We ran HSE06 on Zr 3d5/2 core-level photoemission in ZrSnP2O8 (C2/m) and found that its binding energy relative to the valence band maximum is 179.70 eV.
We ran r2SCAN+D3(BJ) on SiTe2F5 (C2/m) and found that its mean density of states in a window of roughly ±0.2 eV centred on EF is 0.193 states/eV per atom.
When a zinc-on-barium antisite defect in ZnBa2Sb2 (Ibam) (in the growth limit that most favours this defect) is calculated with r2SCAN+rVV10 with HSE06 band edges, the defect formation energy E^f for a mid-gap Fermi level is 1.76 eV.
When YCoAl4 (Pmma) is calculated with r²SCAN, the Vzz at the Y nucleus is 5.22 ×10²¹ V/m², the quadrupole asymmetry parameter for yttrium is 0.53, the Vzz at the Co nucleus is -2.14 ×10²¹ V/m², the quadrupole asymmetry parameter for cobalt is 0.29, the magnitude of e²qQ/h at the Co site is 21.7 MHz and the Co NQR frequency ν_NQR (highest line) is 4.61 MHz.
We ran r²SCAN on GaZn2Zr (P6_3/mmc) and found that its mean density of states in a window of roughly ±0.2 eV centred on EF is 0.603 states/eV per atom.
We ran r²SCAN on Sc2Rh3Ga (P-3m1) and found that its crystal density is 8.43 g/cm3, its energy above the convex hull of competing phases is 15 meV per atom, its E_coh is 5.56 eV/atom and its total DOS at the Fermi energy is 0.15 per eV per atom.
When K2HfTeO6 (Fm-3m) (+2.4% uniaxial strain along [001]) is calculated with HSE06+BSE, the binding energy E_bind of the lowest momentum-direct exciton is 0.634 eV and the refractive index n at 589 nm with electron-hole interaction is 2.039.
We ran r²SCAN on Zn2AuPt5 (Pbam) and found that its unscreened Drude plasma energy is 4.61 eV, its lowest principal unscreened plasma frequency is 4.15 eV, its localised surface plasmon Q factor (−ε1/ε2) for 633 nm light is 0.09, its solar absorptance αs (opaque) is 33 %, its visible light transmittance of a 10 nm film is 15 % and its width of the photon-energy range with hyperbolic dispersion is 0.00 eV.
When the (11-20) surface of SrMnTeO6 (P312) (5.1 Å film) is calculated with HSE06, the highest spin magnetic moment among all atomic sites is 2.451 μB.
We ran HSE06 + spin-orbit coupling on Sn3SrSe4 (Pm) and found that its Seebeck coefficient at zero doping and T = 600 K is -17 uV/K and its Seebeck coefficient at zero doping and T = 900 K is -36 uV/K.
When HfNi12Al3 (P4/mmm) is calculated with r²SCAN, the E_form is -0.44 eV/atom.
When orthorhombic CdP2 is calculated with PBEsol, the average high-frequency dielectric constant is 10.03 and the static refractive index n(0) averaged over directions is 3.167. When CdP2 (P43212) is measured, the refractive index is 3.281 (single crystal, at 632.8 nm, along c, 293 K). When CdP2 (tetragonal) is measured, the electronic permittivity is 8.1 (single crystal, in the basal plane, 300 K, infrared reflectivity oscillator fit).
We ran HSE06 on MoAgCl6 (P-1) and found that its largest sphere-integrated Mo moment magnitude is 1.08 μB and its largest sphere-integrated Ag moment magnitude is 0.11 μB.
We ran r²SCAN on Ni3YSi2 (P6/mmm) and found that its total magnetic moment per atom is 0.13 μB per atom.
We ran r²SCAN on SnCuYSe3 (P2_1/m) and found that its rms displacement of Sn along the a axis at 298 K is 0.116 angstrom, its rms displacement of Se along the a axis at 298 K is 0.110 angstrom, its √⟨u_b²⟩ of Se at 298 K is 0.122 angstrom and its u_rms,∥c(Se, 298 K) is 0.112 angstrom.
We ran HSE06 on a germanium-for-silicon substitution in non-crystalline Hf–Si–O (16.7 at.% Hf, 16.7 at.% Si and 66.7 at.% O) (remark: this method failed its lab check; a learned potential made the glass; the carrier often lies away from the defect) and found that its standard deviation of the (+1/0) charge transition level above the VBM across sites is 0.30 eV.